Calculated properties

DFT (r2SCAN) run on ClFO7Pb2Se2Ti in P21, No. 4 (remark: signs depend on the cell's orientation) finished: electro-optic tensor element r22 = -15.9 pm/V, electro-optic tensor element r32 = -5.92 pm/V, electro-optic tensor element r12 = -2.73 pm/V, electro-optic tensor element r52 = 1.54 pm/V, electro-optic tensor element r43 = -1.32 pm/V, electro-optic tensor element r41 = 0.94 pm/V
DFT (r2SCAN) run on ZrMn6Ge6 in Immm finished: mean atomic volume = 14.2 Å3/atom; vs lab value: ZrMn6Ge6 (P6/mmm): volume 14.27 Å³/atom (diffraction)
DFT (r2SCAN) run on Ni6SnTeSe in I4mm finished: enthalpy of formation = -0.19 eV per atom
r²SCAN+rVV10 run on S2SbSeSn4 in P2/m, No. 10 finished: density of electronic states at ε_F = 0.34 per eV per atom
DFT (r2SCAN) run on Ag4InSn3Sr2 in P-4m2, No. 115 finished: hyperbolic bandwidth = 0.00 eV, interband ε_2 averaged over 800–2500 nm = 28
DFT (r2SCAN) run on Ni2In-type GaMnNi finished: hyperbolic bandwidth = 0.00 eV, interband ε_2 averaged over 800–2500 nm = 13
r²SCAN+rVV10 with HSE06 band edges run on cubic ScN (100) with a cubic Pd (100) overlayer (remark: this method failed a lab check: a barrier's change between two metals on one substrate) finished: electron Schottky barrier = 0.297 eV, hole Schottky barrier = 0.626 eV
DFT (r2SCAN) run on GaLaNiPd in P-6m2, No. 187 finished: real dielectric function ε_1(633 nm) = 0.43, imaginary part of the dielectric constant at a wavelength of 633 nm = 17
DFT (r2SCAN) run on AuBaGaPdSn in P4/nmm, No. 129 finished: imaginary dielectric function ε_2 (interband only) at 3 eV = 5.5, imaginary dielectric function ε_2 (interband only) at 5 eV = 6.9
DFT (r2SCAN) run on Ga2LaRuZn in P4/mmm, No. 123 finished: nearest-neighbour Ru–Ga distance = 2.35 angstrom, nearest-neighbour Ru–Zn distance = 2.39 angstrom, nearest-neighbour La–Zn distance = 3.33 angstrom
the relaxation of a second structure type (r²SCAN) run on chalcopyrite BeGeP2 finished: E_g (DFT, α-NaFeO2 structure type) = 0.00 eV
r²SCAN+rVV10 shifted to the HSE06 gap run on Mg4Te3Se in P-4m2 finished: long-wavelength limit of the optical refractive index n_∞ = 2.23, high-frequency dielectric constant = 4.99, refractive index at a wavelength of 589 nm = 2.36, long-wavelength Δn = 0.010, birefringence at 589 nm = 0.016, V-number = 13
DFT (r2SCAN) run on Li2SiAs2 in Fdd2, (111) surface finished: surface energy = 0.67 J/m²
r²SCAN+rVV10 run on AgK2NbTe4 in Fddd, No. 70 finished: mean Bader effective charge Q_B of K = 0.83 e, mean Bader effective charge Q_B of Ag = 0.04 e, mean Bader effective charge Q_B of Nb = 1.30 e, mean Bader effective charge Q_B of Te = -0.75 e
DFT (r2SCAN) run on Ni2PtV in I-4m2, No. 119 finished: nearest-neighbour Ni–Pt distance = 2.56 angstrom, nearest-neighbour V–Ni distance = 2.56 angstrom
r²SCAN+rVV10 run on GaInS3 in C2/m, No. 12 finished: hole effective mass at 19° from the a axis = 0.82 m_e, effective hole mass along a direction tilted 19° from the normal to the a–b plane = 4.2 m_e, hole effective mass along the b axis = 4.8 m_e
DFT (r2SCAN) run on wurtzite GaN in P63mc, In on Ga's site next to S on N's site finished: E_bind for In(Ga)× + S(N)• ⇌ (In(Ga)-S(N))• (positive means attraction) = -0.21 eV
DFT (r2SCAN) run on ordered LaPd2Sb1.5P0.5 in P-4m2, No. 115 finished: density of electronic states at ε_F = 0.33 per eV per atom
DFT (r2SCAN) run on Sc7InN8 in Pmmm, C substituting for N (site 2 of 5), 1 in 16 (remark: doubtful: the moment doesn't fit the electron count, so bands are partly filled on this k-mesh) finished: M_tot per cell = 0.543 μB, maximum site-projected spin moment = 0.244 μB
optB88-vdW run on MnNb5 in Cmmm, No. 65 finished: D(E) averaged from about 0.2 eV below to about 0.2 eV above E_F = 0.981 states/eV per atom
r²SCAN + SOC run on InSbSe in Cm, holes finished: 300 K Seebeck coefficient when doped to 1e+18 carriers per cubic centimeter = 498 μV K⁻¹, 300 K Seebeck coefficient when doped to 1e+19 carriers per cubic centimeter = 304 μV K⁻¹, 300 K Seebeck coefficient when doped to 1e+20 carriers per cubic centimeter = 139 μV K⁻¹, 300 K Seebeck coefficient when doped to 1e+21 carriers per cubic centimeter = 36 μV K⁻¹
r²SCAN+rVV10 run on UNBr in R-3m finished: nearest-neighbour U–N distance = 2.27 angstrom, nearest-neighbour U–Br distance = 3.03 angstrom
hybrid DFT (HSE06) run on cubic K2TeCl6 in Fm-3m finished: high-frequency dielectric constant = 3.29, refractive index n = 1.81, Δn = 0.000, R (below E_g) = 0.084, electronic part of the polarisability (α_el) = 26.1 Å³ per formula unit
DFT (r2SCAN) run on Ca3P5Rh6 in Pmmn, No. 59 finished: mean Bader effective charge Q_B of Ca = 1.39 e, mean Bader effective charge Q_B of Rh = -0.32 e, mean Bader effective charge Q_B of P = -0.45 e